HSE06, with the vacuum from r2SCAN+rVV10 gives the (10-10) Pb3AsO4Br3 surface (space group R3m, rhombohedral) a surface IP (HSE06) of 6.74 eV and a surface hybrid-functional (HSE06) electron affinity at the most stable facet of 2.22 eV.
DFT (r2SCAN) gives Bi2MnTi4Li (space group I4/mcm, tetragonal) a mass density of 7.59 g/cm³, a decomposition energy (negative if stable) of 26 meV atom⁻¹, a cohesive energy of 3.81 eV/atom and a Fermi-level density of states of 0.52 per eV per atom.
DFT (PBEsol) gives Zr2TiN3 (space group I4/mmm, tetragonal) a bulk modulus of 267 GPa.
DFT (r2SCAN) predicts that In2TlNi3 (space group P6/mmm, hexagonal) has an electrical resistivity due to phonon scattering at 300 K along the least resistive direction of 3.82 μΩ·cm, a ratio of the largest to the smallest principal resistivity of 6.73, a phonon contribution to the resistivity at 77 K (Ziman formula, r2SCAN meta-GGA) of 1.50 μΩ·cm, a r2SCAN relative temperature coefficient of the electron-phonon resistivity, d(ln ρ)/dT, at 300 K of 0.36 % per K, a Drude momentum relaxation time at T = 300 K calculated with r²SCAN of 21.5 fs and a r2SCAN plasma frequency of 5.07 eV.
SevenNet-0 (machine-learned potential) predicts that Cu3InO2 (space group R-3m, rhombohedral) (remark: doubtful: it relaxed to a cell whose proportions differ from the given one's by over 8%) has a mean atomic volume of 14.7 Å³ per atom.
r2SCAN+rVV10 gives Rb2GeI2Br2 (space group Fmm2, orthorhombic) a lowest zone-centre optical mode frequency of 34 cm⁻¹, a max. Gamma-point phonon frequency (incl. LO/TO splitting) of 176 cm⁻¹ and an average frequency of the IR-active modes of 66 cm⁻¹.
DFT (r2SCAN) predicts that NaKO (space group Fddd, orthorhombic) has a mean atomic volume of 17.8 Å³ per atom.
DFT (r2SCAN) predicts that MgH2 (space group Pa-3) has a mass density of 1.59 g/cm³, a decomposition energy (negative if stable) of 37 meV atom⁻¹ and a cohesive energy of 2.36 eV/atom. As measured, MgH2 (P42/mnm) has a cohesive energy of 658.3 kJ/mol, or 2.274 eV per atom (298 K). As measured, MgH2 (β, rutile type, P42/mnm) has a density of 1.42 g/cm³ (calculated from unit cell).
DFT (r2SCAN) gives Sn4Pd5Mn4 (space group P-4m2, tetragonal) a mass density of 8.35 g/cm³, a decomposition energy (negative if stable) of 1 meV atom⁻¹, a cohesive energy of 3.99 eV/atom and a Fermi-level density of states of 0.46 per eV per atom.
DFT (r2SCAN) gives bcc Ta an electronic DOS in a window of about ±0.2 eV centered on the Fermi energy of 1.249 states/eV per atom, a mean magnitude of the group velocity on the Fermi surface of 6.210 10⁵ m/s, a polycrystalline shear modulus in the Voigt-Reuss-Hill approximation of 67.47 GPa, a Hill Young's modulus EH of 182.2 GPa, a C11 of 274.1 GPa and a C12 of 166.9 GPa. As measured, Ta (Im-3m) has a shear modulus of 69.2 GPa (bcc, polycrystal, 298 K), a Young's modulus of 186 GPa (wire), a C11 of 260.23 GPa (cubic, single crystal, 298 K) and a C12 of 161 GPa (single crystal, 300 K).
DFT (r2SCAN) gives Au2BaH (space group P-6m2, hexagonal) a mass density of 9.97 g/cm³, a cohesive energy of 3.43 eV/atom and a Fermi-level density of states of 0.176 per eV per atom.
DFT (r2SCAN) gives KCu4S3 (space group P4/mmm) a mean atomic volume of 17.3 Å³ per atom.
PET-OMAD-S (machine-learned potential) predicts that PtAl3 (space group Pm-3n, cubic) (remark: without LO-TO splitting) has an ω_max(Γ) of 523 cm⁻¹.
hybrid DFT (HSE06) gives BiTlO2 (space group I-4, tetragonal) a computed energy gap of 2.91 eV.
DFT (r2SCAN) gives Cu3AsS3 (space group R3c) a mass density of 4.75 g/cm³ and a cohesive energy of 3.57 eV/atom. As measured, Cu3AsS3 (I-43m) has a density of 4.5 g/cm³ (approximate).
DFT (r2SCAN) gives AlCs3S3 (space group C2/m, monoclinic) a net magnetization of 0.00 Bohr magnetons per atom.
DFT (r2SCAN) gives Ga2Ir3Li7 (space group P-3m1, trigonal) a mass density of 8.04 g/cm³, a cohesive energy of 3.47 eV/atom and a Fermi-level density of states of 0.22 per eV per atom.
PET-OMat-S (machine-learned potential) predicts that omega-phase Ti (under biaxial strain of -1.5% in the (0001) plane) has a minimum optical phonon frequency ω_min at the Γ point (imaginary modes negative) of 74.63 cm⁻¹.
hybrid DFT (HSE06) predicts that NaHF2 (space group I4/mcm, tetragonal) has a formation energy per atom of -2.29 eV/atom. In the lab, NaHF2 (R-3m) shows a formation enthalpy of -216.6 kcal/mol (298 K).
DFT (PBE) predicts that the (001) SiSn surface (space group Pmma, orthorhombic) (film thickness: 12.1 Å, termination: H) (remark: doubtful: it includes the strain energy of another functional's geometry) has a γ (relative to bulk and molecular H2) of 0.706 J/m2.
GLLB-SC predicts that AlBN2 (space group R3m, rhombohedral) (remark: doubtful) has a harmonic mean of the directional hole effective masses of 0.913 m₀.
DFT (r2SCAN) predicts that NiPS (space group Pmn21, orthorhombic) has a maximum phonon frequency ω_max at the Gamma point (no NAC) of 447 cm⁻¹, a lowest optic-mode frequency ω_opt,min of 154 cm⁻¹ and a root mean square phonon frequency ω_rms of 268 cm⁻¹.
LAK gives diamond-cubic Ge (space group Fd-3m, cubic) a computed energy gap of 0.18 eV.
DFT (r2SCAN) gives Nb3Zr2Si4 (space group Pnma, orthorhombic) a mean atomic volume of 16.7 Å³ per atom.
PBEsol+DMFT at 600 K, paramagnetic predicts that O3-CrNaO2 (double counting: following, kelvin: 600) has a max. long-lived local moment mz (DMFT, PM phase) of 2.9 μ_B and a largest equal-time local moment along one axis in DMFT of 3.06 μ_B.
DFT (r2SCAN) gives Bi4NbTi2Rb (space group C2/m, monoclinic) a spin polarization of the current (negative for minority spin) of 0.0 %, an ωp,min over all directions of 0.33 eV, a plasma frequency maximized over polarization directions of 2.86 eV, a ρ0λ of 41.2 10⁻¹⁶ Ω m², a ρλ figure of merit along the optimum axis of 24.5 10⁻¹⁶ Ω m² and an rms Fermi velocity of 3.57 10⁵ m/s.
DFT (r2SCAN) gives tetragonal YPO4 (temperature: 300) a r2SCAN-BTE phonon thermal conductivity at 300 K, maximised over all directions of 22.41 W/(m K), a lowest directional κL at 300 K (r2SCAN) of 14.68 W/(m K), a κph anisotropy (most conductive over least conductive direction) at T = 300 K in r2SCAN of 1.5, an average LTC at 300 K excluding isotope scattering, from r2SCAN Boltzmann transport calculations of 17.29 W/(m K), a mean relative phonon linewidth at 300 K (r2SCAN) of 0.9 % and a r2SCAN BTE coherent share of κ_lat at 300 K of 2 %.
DFT (LDA) predicts that Ba (space group Im-3m) (+2.4% uniaxial strain along [111], other dimensions held) has a computed energy gap of 0.00 eV. In the lab, unstrained Ba (Im-3m) shows a band gap of 0 eV (a metal, no gap).
hybrid DFT (HSE06) gives HgTh2N2Te2 (space group P42/nmc) a computed energy gap of 0.98 eV.
DFT (PBEsol) predicts that GaAlIn10N12 (space group I-42m, tetragonal) has a mean atomic volume of 14.7 Å³ per atom.
r2SCAN+rVV10 with independent particles and HSE06's gap, at 589 nm gives MgSr2P2 (space group P21/c, monoclinic) (gap: HSE06, wavelength: 589, thickness: 500) a n at 589 nm (for ħω < direct Eg) of 2.98 and a refractive-index anisotropy Δn at 589 nm (when below the direct energy gap) of 0.139.
DD-r2SCANH with spin-orbit coupling predicts that MoCaTeO6 (space group P-421m, tetragonal) has an Eg^dir − Eg (DD-r2SCANH) of 0.03 eV.